| crystal | space group | system | method | remark | result | experimental value |
|---|---|---|---|---|---|---|
| Ba₃Sc(CO₃)F₇ | Cmcm, #63 | - | DFT (r2SCAN) | - | elastic stiffness C44 39.9 GPa; elastic stiffness C55 13.4 GPa; elastic stiffness C66 33.2 GPa | - |
| CuBe₂GaTe₄ | I4̄2m, #121 | for T = 600 K | r²SCAN+rVV10 | - | κ_L ∥ a (within one 100 nm grain) 5.5 W/(m·K); b-axis lattice thermal conductivity of a single 100 nm grain 5.5 W/(m·K); lattice contribution to the thermal conductivity along c within one grain of size 100 nm 4.0 W/(m·K) | - |
| Sc₄FeRu | P4/mmm, #123 | - | DFT (r2SCAN) | - | E_f -0.2 eV atom⁻¹ | - |
| La₂Ir₂Cu | C2/c, #15 | - | DFT (r2SCAN) | - | average volume per atom 22 Å^3/atom | - |
| RbO₂ | Immm, #71 | - | HSE06+D3 | - | computed E_g^dir 2.67 eV; crystallographic density D_x 3.36 g cm⁻³ | RbO2 (I4/mmm): density = 3.06 g/cm³ |
| In₄N₂PSb | P3m1, #156 | -3% biaxial strain parallel to (0001) | DFT (LDA) | - | average volume per atom 21 Å^3/atom | - |
| Cu₂TeCl₂ | P1̄, #2 | - | r²SCAN with spin–orbit coupling | - | spin-splitting energy ΔE (VB) 0.00 meV; coefficient α of the SOC-induced valence-band spin splitting 0.00 eV Å; spin splitting Δ_CB 0.00 meV; conduction band spin splitting parameter α_c 0.00 eV Å | - |
| TiSn(PO4)2 | P21/m | at 300 K | DFT (r2SCAN) | - | cubic force at classical thermal amplitudes (% of harmonic) 13; percentage share of four-phonon interactions in the scattering of heat-conducting phonons 16; percentage contribution of tunneling to thermal conductivity 12 | - |
| Pt₅SiAs | P4/mmm, #123 | - | DFT (r2SCAN) | - | computed VBM–CBM gap 0.0 eV | - |
| ZrIrLiAl | F4̄3m, #216 | in the ZrIrCuAl lattice | DFT (LDA) | - | D(E) averaged from about 0.2 eV below to about 0.2 eV above E_F 0.907 states/eV per atom; mean carrier speed at the Fermi energy 2.586 10⁵ m/s | - |
| Ca2ZnHfS5 | Cmc21 | - | DFT (r2SCAN) | - | bulk modulus 46 GPa | - |
| CaCu5-type SrCu₅ | - | - | DFT (r2SCAN) | - | computed VBM–CBM gap 0.0 eV | - |
| Ba₆Pt | Pnma, #62 | - | DFT (r2SCAN) | - | max. atomic moment 0.02 μB; saturation magnetization 0.00 T; absolute value of the spin polarization at E_F 0.00 % | - |
| MgTl | Pm-3m | on the lattice of LiTl | DFT (r2SCAN) | - | computed VBM–CBM gap 0.0 eV | - |
| Fe₃N₂ | Pbcm, #57 | (010) surface plane, Fe-terminated, with Fe₂N, 2 N and Fe₂N beneath | DFT (r2SCAN) | - | site-projected magnetic moment of the outermost Fe atoms 2.29 μB | - |
| K₃AuSe₂ | R3̄c, #167 | - | r²SCAN+rVV10 | - | average volume per atom 34 Å^3/atom | volume = 34.49 Å³/atom (diffraction) |
| Ti₂Ir₅Si | Pbam, #55 | - | DFT (r2SCAN) | - | ε″ (interband, 0.5 eV) 26; ε″ (interband, 0.75 eV) 26; ε″ (interband, 1 eV) 25; ε″ (interband, 1.25 eV) 23; ε″ (interband, 1.5 eV) 27; ε″ (interband, 2 eV) 29 | - |
| HfZrO | P3m1, #156 | (112̄0) surface plane, 6.5 Å thick film | vdW-DF2 | - | work function φ 3.6 eV | - |
| Sc in place of Al or In at the interface of In0.5Al0.5As on InP(001) | - | 0.72×10¹⁴ per cm² | DFT (r2SCAN) | - | impurity segregation energy (interface minus bulk InP) -0.01 eV; impurity segregation energy (interface minus bulk In₀.₅Al₀.₅As) -0.16 eV; change in the band offsets of In₀.₅Al₀.₅As relative to InP 0.00 eV | - |
| NaCu₂ScF₈ | P4/mcc, #124 | - | r²SCAN+U | - | max. atomic moment 0.79 μB; saturation magnetization 0.00 T; min(E_non-FM) − E_FM -2 meV per magnetic atom | - |
| amorphous Ti₂₀.₅Nb₁₁O₆₈.₅ | - | - | r²SCAN with HSE06's shift | a learned potential made the glass | computed Tauc optical gap 4.034 eV; n (λ = 633 nm) 2.369 | - |
| Ag₂Cu₃Al₂ | C2/m, #12 | - | HSE12 | - | lowest optical phonon frequency at Γ (imaginary shown as negative) 71.49 cm-1 | - |
| quartz (SiO₂) | P3₂21, #154 | Mg–S defect pair (Mg_Si–S_O) | hybrid DFT (HSE06) | - | μ_spin(q = +2) 0 μB; μ_spin(q = 0) 0 μB; μ_spin(q = -1) 1 μB; μ_spin(q = -2) 0 μB | - |
| MgNi₄Sn | F4̄3m, #216 | - | DFT (r2SCAN) | - | ε″ (interband, 3 eV) 10; ε″ (interband, 5 eV) 6.7 | - |
| Li2SrPaF8 | I-4 | - | r²SCAN shifted to the HSE06 gap | - | long-wavelength index of refraction 1.48; clamped-ion dielectric permittivity ε(∞) 2.18; 589 nm refractive index 1.49; Δn (long-wavelength limit) 0.020; double refraction for 589 nm light 0.021; Abbe coefficient 89 | - |
| ScFe₂Al₄ | I4/mmm, #139 | - | DFT (r2SCAN) | - | principal component of the electric field gradient at the aluminum site -1.58 ×10²¹ V/m²; (V_xx − V_yy)/V_zz at the Al site 0.50; modulus of the aluminum nuclear quadrupole coupling e²Qq/h 5.61 MHz; frequency of the uppermost Al NQR line 1.61 MHz | - |
| Pb₂SbAsO₄I₂ | Amm2, #38 | - | MACE-MPA-0+D3(BJ) (machine-learned potential) | - | average volume per atom 21 Å^3/atom | - |
| NiCu2Al | I4/mmm | - | DFT (r2SCAN) | - | D(E) averaged from about 0.2 eV below to about 0.2 eV above E_F 0.402 states/eV per atom; mean carrier speed at the Fermi energy 7.388 10⁵ m/s; directionally averaged bare plasma frequency 7.330 eV; Drude ħω_p (ab-plane component) 7.332 eV; unscreened plasma frequency along c 7.326 eV; mean ρ_0 × λ over crystal directions 7.123 10⁻¹⁶ Ω m² | - |
| ordered InP₀.₆As₀.₄ | I4̄m2, #119 | - | DFT (PBEsol) | - | average volume per atom 26 Å^3/atom | - |
| ZnGeF6 | R-3 | - | DFT (r2SCAN) | - | maximum phonon frequency 695 cm-1; maximum longitudinal phonon frequency at the Gamma point 690 cm-1; phonon band center 315 cm-1; first-moment Debye temperature 604 K; width of the largest phonon bandgap 54 cm-1; zero-point energy (ZPE) 58.5 meV per atom | - |
| Ti₃Rh₂IrGa₃ | P6̄2m, #189 | - | DFT (r2SCAN) | metallic, and in good metals electrons carry most of the heat | Pugh ratio (K/G) 2.39; longitudinal speed of sound 5.57 km s⁻¹; transverse sound velocity 2.89 km s⁻¹; mean sound velocity v_m 3.23 km s⁻¹; Debye temperature T_D 391 K; κ_min 1.0 W/(m·K) | - |
| Ag₃ClF₃ | P1̄, #2 | - | r²SCAN shifted to the HSE06 gap | - | index of refraction at 35° to the b-axis for a wavelength of 589 nm 1.44; refractive index at 589 nm at 15° to the c axis 1.70; refractive index at 589 nm in a direction 42° from the a axis 1.72 | - |